Simulation summary

- Sr2AgAu4Si3 (space group P-4m2, tetragonal): r²SCAN σ_abs/V for a small spherical nanoparticle in water at λ = 400–700 nm 22 μm²/μm³, σ_abs/V for a small spherical nanoparticle in water at λ = 700–1350 nm 7.6 μm²/μm³
- Y3Ag4Sn2Si2 (space group Immm, orthorhombic): r²SCAN Re εr at 633 nm wavelength 5.1, absorptive part ε2 of the complex permittivity for 633 nm light 20
- orthorhombic gallium ferrite: HSE06 magnitude of the largest Fe magnetic moment within atomic spheres 3.93 μ_B [experimental value: ordered moment 4.5 μB (for Fe, Fe2 site)]
- Y6C2PSe3(001) (space group C2/m, monoclinic), half a plane of P termination above Y: r²SCAN isotropic part of the surface stress tensor (positive for tension) 1.0 N/m
- Ca3SnSe4 (space group P4/mmm, tetragonal), temperature: 300 K: r2SCAN+rVV10 median speed of the phonons responsible for heat conduction along the hardest heat-flow direction 1.8 km s⁻¹, median phonon lifetime (heat-carrying modes, minimum-κ direction) 7.0 ps
- a-ZnO-HfO2 (molar ratio 80:20): r2SCAN+rVV10 (remark: a learned potential made the glass) density 6.54 g/cc
- BaMgInAl2 (space group Imm2, orthorhombic): r²SCAN density of states at the Fermi level 0.35 per eV per atom
- Bi2Si3O9 (space group P63/m): r2SCAN+D3(BJ) volume per atom 13.5 Å³ per atom
- Hf2TiMoN4 (space group P2/m, monoclinic): PBEsol elastic-constant Debye temperature TD 601.2 K
- Ca4Mg3Zn (space group P4/mmm): r²SCAN Zn-site Vzz -0.11 ×10²¹ V/m², Zn quadrupolar asymmetry parameter ηQ 0.00, Zn NQCC (absolute value) 0.313 MHz, highest ν_NQR(Zn) 0.094 MHz
- Ba4Sn3O10 (space group I4/mmm, tetragonal): SOGGA11 electron effective mass m* 0.37 m0
- Hf5Mn4Ga (space group P4/mmm, tetragonal): r²SCAN magnetization M 0.00 μ_B/atom
- ZnTi(BO3)2 (space group P21/c, monoclinic): r²SCAN energy above the convex hull 72 meV per atom, cohesive energy 6.13 eV atom⁻¹, density 4.08 g/cc
- Ba4SiSb4 (space group P42/nmc, tetragonal): r2SCAN+SOC energy separation of the spin-split valence bands 0.00 meV, valence-band spin-splitting constant 0.00 eV Å, spin-orbit-induced spin splitting in the conduction band 0.00 meV, SOC-induced spin-splitting parameter α (conduction band) 0.00 eV Å
- CuHfF6 (space group C2/m, monoclinic): r²SCAN magnetization M 0.00 μ_B/atom
- Zn2SnGeN4 (space group Pmn21): r2SCAN+SOC (remark: The undoped crystal's own electrons and holes change the coefficient by 10 μV/K or more up to 10¹⁸ per cm³ at 900 K, and the second set's often at heavier doping and lower temperature too. Those values hang on the gap, and on giving electrons and holes the same relaxation time. r2SCAN usually makes a gap too narrow. HSE06 gives these bands a gap of 1.94 eV) undoped a-axis Seebeck coefficient at 600 K -475 uV/K, undoped a-axis Seebeck coefficient at 900 K -337 uV/K, undoped thermopower at 600 K with ∇T along b -794 uV/K, undoped thermopower at 900 K with ∇T along b -525 uV/K, intrinsic Scc(600 K) -799 uV/K, intrinsic Scc(900 K) -529 uV/K
- CeNi2As2 (space group I4/mmm): r²SCAN occupied As 4s band centre relative to EF -12.11 eV, As 4p orbital occupancy per atom 3.6, occupied As 4p band centre relative to EF -4.47 eV
- BaS2O6 (space group R3, rhombohedral): SevenNet-0+D3(BJ) (machine-learned potential) volume per atom 19.0 Å³ per atom
- hexagonal PtSb(10-10)/rhombohedral Bi2Se3(0001) interface: r2SCAN+rVV10 shortest interatomic distance across the interface 3.02 angstrom, interface dipole barrier -0.22 eV
- Ba2TbInS5 (space group Cmc21): r2SCAN+rVV10 electron effective mass m* 0.35 m0
- Cs2SrMgBi2 (space group P-4m2, tetragonal), Ag_Mg, on 1 of 4 sublattice sites: PBEsol (remark: doubtful: the moment doesn't fit the electron count, so bands are partly filled on this k-mesh) net spin magnetic moment per cell 0.724 μ_B, max. atomic spin moment ms 0.075 μ_B
- tetragonal InGaP2(100) [zincblende (110)]/tetragonal Ga2AsP(112) [zincblende (110)] interface, fit 4: HSE06 (remark: not checked against measurements) VBM of InGaP2 relative to Ga2AsP -0.14 eV, CBM of InGaP2 relative to Ga2AsP -0.11 eV
- BaRuZn2Ga(110) (space group P4/mmm, tetragonal), half a plane of Zn termination above BaRuGa: r²SCAN surface energy σ 1.05 J/m2
- Fe-1212 (Sr2YCu2FeO7) (space group Ima2, orthorhombic): r2SCAN+U Cu-site Vzz -10.2 ×10²¹ V/m², Cu quadrupolar asymmetry parameter ηQ 0.04, Cu NQCC (absolute value) 54.0 MHz, highest ν_NQR(Cu) 27.0 MHz, Fe-site Vzz -9.84 ×10²¹ V/m², Fe quadrupolar asymmetry parameter ηQ 0.28